compound, symmetry, case, functional, result, lab value
lanthanum erbium sulfide (LaEr₃S₆), "P2₁/m, monoclinic", T = 300 K, DFT-r2SCAN, κ_lat (a axis) 2.6 W/m·K; lattice thermal conductivity along the b axis 4.3 W/m·K; phonon thermal conductivity parallel to c 3.5 W/m·K, -
Ca₃SbP, "Pnma, orthorhombic", T = 300 K, r²SCAN+rVV10, κ_lat (a axis) 1.3 W/m·K; lattice thermal conductivity along the b axis 1.5 W/m·K; phonon thermal conductivity parallel to c 1.2 W/m·K, -
barium platinum sulfide (BaPt₂S₃), "P4₁2₁2, tetragonal", T = 300 K, DFT-r2SCAN, lattice thermal conductivity κ_L 1.5 W/m·K; isotopically pure lattice thermal conductivity 1.5 W/m·K; lattice thermal conductivity including grain-boundary scattering (100 nm grains) 1.2 W/m·K; lattice heat diffusivity 0.94 mm²/s; isochoric heat capacity per unit volume 1.56 MJ/(m³ K); specific-heat-weighted anharmonic phonon linewidth in percent of frequency 3.0, -
SrNi(SO₄)₂, "R3̄, rhombohedral", T = 300 K, r²SCAN+U, κ_lat (a axis) 2.8 W/m·K; lattice thermal conductivity along the b axis 2.8 W/m·K; phonon thermal conductivity parallel to c 1.9 W/m·K, -
cesium vanadium iodide (CsVI₃), "P6₃/mmc, hexagonal", T = 300 K, r²SCAN+U+rVV10, κ_lat (a axis) 0.31 W/m·K; lattice thermal conductivity along the b axis 0.31 W/m·K; phonon thermal conductivity parallel to c 1.1 W/m·K, -
magnesium gallium selenide, "R3̄m, rhombohedral", T = 600 K, r²SCAN+rVV10, lattice thermal conductivity κ_L 4.0 W/m·K; isotopically pure lattice thermal conductivity 4.0 W/m·K; lattice thermal conductivity including grain-boundary scattering (100 nm grains) 2.9 W/m·K; lattice heat diffusivity 2.3 mm²/s; isochoric heat capacity per unit volume 1.70 MJ/(m³ K); specific-heat-weighted anharmonic phonon linewidth in percent of frequency 2.8, -
Ca₂BiO₂(AsO₄), "Cmc2₁, orthorhombic", T = 300 K, DFT-r2SCAN, κ_lat (a axis) 1.7 W/m·K; lattice thermal conductivity along the b axis 1.0 W/m·K; phonon thermal conductivity parallel to c 2.6 W/m·K, -
PtSeS, "P3m1, trigonal", T = 300 K, r²SCAN+rVV10, κ_lat (a axis) 82 W/m·K; lattice thermal conductivity along the b axis 82 W/m·K; phonon thermal conductivity parallel to c 4.0 W/m·K, -
tetragonal barium molybdate, -, T = 300 K, DFT-r2SCAN, κ_lat (a axis) 2.8 W/m·K; lattice thermal conductivity along the b axis 2.8 W/m·K; phonon thermal conductivity parallel to c 2.2 W/m·K, -
CdSbS₂Cl, "Pnma, orthorhombic", T = 300 K, DFT-r2SCAN, κ_lat (a axis) 0.64 W/m·K; lattice thermal conductivity along the b axis 1.4 W/m·K; phonon thermal conductivity parallel to c 0.68 W/m·K, -
PbCl2-type thorium disulfide, "Pnma, orthorhombic", T = 300 K, DFT-r2SCAN, κ_lat (a axis) 2.9 W/m·K; lattice thermal conductivity along the b axis 2.6 W/m·K; phonon thermal conductivity parallel to c 2.2 W/m·K, -
Ga₂TeSe₂, "Cc, monoclinic", T = 300 K, r²SCAN+rVV10, lattice thermal conductivity κ_L 2.9 W/m·K; isotopically pure lattice thermal conductivity 2.9 W/m·K; lattice thermal conductivity including grain-boundary scattering (100 nm grains) 1.7 W/m·K; lattice heat diffusivity 2.0 mm²/s; isochoric heat capacity per unit volume 1.44 MJ/(m³ K); specific-heat-weighted anharmonic phonon linewidth in percent of frequency 1.3, -
MgMnSiO₅, "P1̄, triclinic", T = 300 K, r²SCAN+U, κ_lat (a axis) 3.6 W/m·K; lattice thermal conductivity along the b axis 3.2 W/m·K; phonon thermal conductivity parallel to c 2.9 W/m·K, -
BaSr₂MgSi₂O₈, "P3̄m1, trigonal", T = 600 K, DFT-r2SCAN, lattice thermal conductivity κ_L 1.6 W/m·K; isotopically pure lattice thermal conductivity 1.6 W/m·K; lattice thermal conductivity including grain-boundary scattering (100 nm grains) 1.5 W/m·K; lattice heat diffusivity 0.55 mm²/s; isochoric heat capacity per unit volume 2.86 MJ/(m³ K); specific-heat-weighted anharmonic phonon linewidth in percent of frequency 6.7, -
Hg2CdTe3, Cc, at 300 K, r²SCAN+rVV10, κ_lat (a axis) 0.53 W/m·K; lattice thermal conductivity along the b axis 0.48 W/m·K; phonon thermal conductivity parallel to c 0.55 W/m·K, -
zinc scandium indium sulfide (ZnScInS₄), "Imma, orthorhombic", T = 600 K, DFT-r2SCAN, lattice thermal conductivity κ_L 2.7 W/m·K; isotopically pure lattice thermal conductivity 2.7 W/m·K; lattice thermal conductivity including grain-boundary scattering (100 nm grains) 1.7 W/m·K; lattice heat diffusivity 1.4 mm²/s; isochoric heat capacity per unit volume 1.91 MJ/(m³ K); specific-heat-weighted anharmonic phonon linewidth in percent of frequency 5.1, -
Rb₂TiTeO₆, "R3, rhombohedral", T = 600 K, DFT-r2SCAN, κ_lat (a axis) 2.1 W/m·K; lattice thermal conductivity along the b axis 2.1 W/m·K; phonon thermal conductivity parallel to c 0.97 W/m·K, -
calcium zirconium ruthenium oxide (CaZrRuO₆), "P3̄1c, trigonal", T = 300 K, DFT-r2SCAN, κ_lat (a axis) 3.1 W/m·K; lattice thermal conductivity along the b axis 3.1 W/m·K; phonon thermal conductivity parallel to c 2.1 W/m·K, -
rubidium manganese selenide (Rb₂Mn₃Se₄), "Ibam, orthorhombic", T = 300 K, r²SCAN+rVV10, lattice thermal conductivity κ_L 1.4 W/m·K; isotopically pure lattice thermal conductivity 1.4 W/m·K; lattice thermal conductivity including grain-boundary scattering (100 nm grains) 1.2 W/m·K; lattice heat diffusivity 0.96 mm²/s; isochoric heat capacity per unit volume 1.47 MJ/(m³ K); specific-heat-weighted anharmonic phonon linewidth in percent of frequency 1.6, -
La(CN₂)Br, "P2₁/m, monoclinic", T = 300 K, DFT-r2SCAN, lattice thermal conductivity κ_L 3.8 W/m·K; isotopically pure lattice thermal conductivity 3.8 W/m·K; lattice thermal conductivity including grain-boundary scattering (100 nm grains) 2.9 W/m·K; lattice heat diffusivity 2.1 mm²/s; isochoric heat capacity per unit volume 1.82 MJ/(m³ K); specific-heat-weighted anharmonic phonon linewidth in percent of frequency 1.8, -
TeSe₂, "C2, monoclinic", T = 300 K, r²SCAN+rVV10, κ_lat (a axis) 1.1 W/m·K; lattice thermal conductivity along the b axis 1.6 W/m·K; phonon thermal conductivity parallel to c 3.6 W/m·K, -
hafnium titanium platinum antimonide (HfTi₂Pt₄Sb₄), "I4̄2m, tetragonal", T = 300 K, DFT-r2SCAN, κ_lat (a axis) 9.7 W/m·K; lattice thermal conductivity along the b axis 9.7 W/m·K; phonon thermal conductivity parallel to c 9.7 W/m·K, -
Zn4InGaO7, P63/mmc, at 600 K, DFT-r2SCAN, κ_lat (a axis) 12 W/m·K; lattice thermal conductivity along the b axis 12 W/m·K; phonon thermal conductivity parallel to c 6.2 W/m·K, -
Ta2Pt3S8, Pbam, at 600 K, DFT-r2SCAN, κ_lat (a axis) 2.2 W/m·K; lattice thermal conductivity along the b axis 1.6 W/m·K; phonon thermal conductivity parallel to c 17 W/m·K, -
ZnMn(CO₃)₂, "R3̄, rhombohedral", T = 300 K, r²SCAN+U, κ_lat (a axis) 5.5 W/m·K; lattice thermal conductivity along the b axis 5.5 W/m·K; phonon thermal conductivity parallel to c 5.2 W/m·K, -
copper aluminum chromium selenide (CuAl₂Cr₃Se₈), "R3m, rhombohedral", T = 300 K, DFT-r2SCAN, κ_lat (a axis) 8.7 W/m·K; lattice thermal conductivity along the b axis 8.7 W/m·K; phonon thermal conductivity parallel to c 8.5 W/m·K, -
strontium indium arsenide (SrIn₂As₂), "P6₃/mmc, hexagonal", T = 300 K, r²SCAN+rVV10, lattice thermal conductivity κ_L 5.4 W/m·K; isotopically pure lattice thermal conductivity 5.4 W/m·K; lattice thermal conductivity including grain-boundary scattering (100 nm grains) 3.4 W/m·K; lattice heat diffusivity 3.8 mm²/s; isochoric heat capacity per unit volume 1.42 MJ/(m³ K); specific-heat-weighted anharmonic phonon linewidth in percent of frequency 0.90, -
fibrous red phosphorus, "P1̄, triclinic", T = 300 K, r²SCAN+rVV10, κ_lat (a axis) 4.2 W/m·K; lattice thermal conductivity along the b axis 12 W/m·K; phonon thermal conductivity parallel to c 3.6 W/m·K, "P (Cmce): thermal conductivity 28 W/(m K) (along c, 300 K, beam-offset time-domain thermoreflectance); P (white (alpha, bcc), I-43m): thermal conductivity 0.00235 W/(cm K) (300 K, recommended value)"
zinc aluminum selenide (Zn₃Al₂Se₆), "R3, rhombohedral", T = 300 K, DFT-r2SCAN, lattice thermal conductivity κ_L 6.6 W/m·K; isotopically pure lattice thermal conductivity 6.8 W/m·K; lattice thermal conductivity including grain-boundary scattering (100 nm grains) 2.9 W/m·K; lattice heat diffusivity 4.1 mm²/s; isochoric heat capacity per unit volume 1.60 MJ/(m³ K); specific-heat-weighted anharmonic phonon linewidth in percent of frequency 1.3, -
orthorhombic-I zirconia, "Pbca, orthorhombic", T = 600 K, DFT-r2SCAN, κ_lat (a axis) 6.0 W/m·K; lattice thermal conductivity along the b axis 4.8 W/m·K; phonon thermal conductivity parallel to c 5.8 W/m·K, -
ruthenium iridium fluoride (RuIrF₆), "P312, trigonal", T = 300 K, DFT-r2SCAN, κ_lat (a axis) 8.8 W/m·K; lattice thermal conductivity along the b axis 8.8 W/m·K; phonon thermal conductivity parallel to c 13 W/m·K, -
ordered Ge₀.₅Si₀.₅, "P3̄m1, trigonal", T = 300 K, DFT-r2SCAN, κ_lat (a axis) 73 W/m·K; lattice thermal conductivity along the b axis 73 W/m·K; phonon thermal conductivity parallel to c 52 W/m·K, -